Calculated properties

## Rh<sub>2</sub>AgF<sub>12</sub> in P-1
r²SCAN+rVV10 results
mean atomic volume: 13.1 Å3/atom

## spinel Al<sub>2</sub>CdO<sub>4</sub>
MS1 results
mean atomic volume: 10.6 Å3/atom

## Al<sub>10</sub>GaInN<sub>10</sub>As<sub>2</sub> in P1, uniaxial strain ∥ [100]: +1%
DFT-PBEsol results
mean atomic volume: 12.6 Å3/atom

## Ru<sub>5</sub>ZrSc<sub>2</sub>Si<sub>2</sub> in P4/mbm
DFT-r2SCAN results
mean atomic volume: 15.6 Å3/atom

## ZnMg<sub>3</sub>Se<sub>4</sub> in I-42m
AM05 results
mean atomic volume: 26.2 Å3/atom

## AgMg<sub>2</sub>BaSi in I4mm
SOGGA results
mean atomic volume: 24.2 Å3/atom

## GaBa<sub>2</sub> in C2/m
optB86b-vdW results
mean atomic volume: 43.8 Å3/atom

## GaAuTe<sub>2</sub> in I4/mcm
PET-MAD-S 1.6 (machine-learned potential) results
remark: doubtful: it relaxed to a cell whose proportions differ from the given one's by over 8%
mean atomic volume: 25.4 Å3/atom

## CrPS<sub>4</sub> in C2/m
r²SCAN+rVV10 results
mean atomic volume: 18.2 Å3/atom
expt.: CrPS4 (C2): volume = 20.16 Å³/atom (diffraction)

## Nb<sub>2</sub>PbO<sub>6</sub> in C2/m
DFT-HSE06 results
mean atomic volume: 14.9 Å3/atom
expt.: Nb2PbO6 (R3m): volume = 13.62 Å³/atom (diffraction)

## GaYSi in I4<sub>1</sub>md
DFT-r2SCAN results
mean atomic volume: 19.7 Å3/atom

## Ga<sub>7</sub>IrCa<sub>2</sub> in P-4m2
DFT-r2SCAN results
mean atomic volume: 18.9 Å3/atom

## AlRe<sub>2</sub> in I4/mmm
BEEF-vdW results
mean atomic volume: 14.5 Å3/atom

## Al<sub>2</sub>CoFe in I4<sub>1</sub>/amd
r²SCAN+rVV10 results
remark: doubtful
mean atomic volume: 11.7 Å3/atom

## Al<sub>2</sub>AuNi in P3m1
DFT-PBEsol results
mean atomic volume: 14.7 Å3/atom

## V4AuC3 in P63/mmc
DFT-r2SCAN results
mean atomic volume: 10.6 Å3/atom

## 2H-AlAgO<sub>2</sub>, (11-20)-plane biaxial strain: -1.5%
DFT-r2SCAN results
mean atomic volume: 10.8 Å3/atom
expt.: unstrained AlAgO2 (P63/mmc): volume = 11.09 Å³/atom (diffraction)

## MoW<sub>2</sub>TaP<sub>4</sub> in Pmm2
DFT-r2SCAN results
mean atomic volume: 14.8 Å3/atom

## Ag in Im-3m
DFT-r2SCAN results
mean atomic volume: 17.4 Å3/atom
expt.: Ag (Fm-3m): volume = 17.06 Å³/atom (diffraction)

## SnZrHf<sub>2</sub>S<sub>7</sub>Te in Cm, (1,1) superlattice
rev-vdW-DF2 results
mean atomic volume: 23.9 Å3/atom

## C<sub>6</sub>H<sub>4</sub>B<sub>2</sub>Cl<sub>6</sub>N<sub>2</sub>Se in C2/c
r²SCAN+rVV10 results
mean atomic volume: 15.7 Å3/atom
expt.: volume = 16.10 Å³/atom (296 K, diffraction)

## zircon-type LuPO<sub>4</sub>
PBE0 results
mean atomic volume: 11.6 Å3/atom
expt.: volume = 11.44 Å³/atom (298 K, diffraction)

## TcP<sub>3</sub> in Pnma
DFT-PBEsol results
mean atomic volume: 15.1 Å3/atom

## Au<sub>2</sub>Cs<sub>2</sub>SeS<sub>5</sub> in C2
DFT-HSE06 results
mean atomic volume: 33.2 Å3/atom

## IrTiSi in Pnma, uniaxial strain ∥ [001]: -1%
DFT-r2SCAN results
mean atomic volume: 14.5 Å3/atom

## C54 TiSi<sub>2</sub>
DFT (LDA) results
mean atomic volume: 13.5 Å3/atom
expt.: volume = 14.14 Å³/atom (diffraction)

## Mo<sub>2</sub>Nb<sub>2</sub>CN<sub>3</sub> in P3m1, external pressure of 6 GPa
DFT-r2SCAN results
mean atomic volume: 10.4 Å3/atom

## Mn<sub>2</sub>Sn<sub>2</sub>S<sub>3</sub>Te in Pm
DFT-HSE06 results
mean atomic volume: 27.3 Å3/atom

## CuCa<sub>2</sub> in Pnma
r²SCAN+rVV10 results
mean atomic volume: 30.1 Å3/atom

## SnLiKBr<sub>6</sub> in P-31c
r²SCAN+rVV10 results
mean atomic volume: 31.9 Å3/atom

## ZrSc<sub>3</sub>C<sub>2</sub>Se<sub>2</sub> in P3m1
DFT-r2SCAN results
mean atomic volume: 16.4 Å3/atom

## C<sub>16</sub>H<sub>16</sub>O<sub>3</sub> in P-1
r²SCAN+rVV10 results
mean atomic volume: 9.0 Å3/atom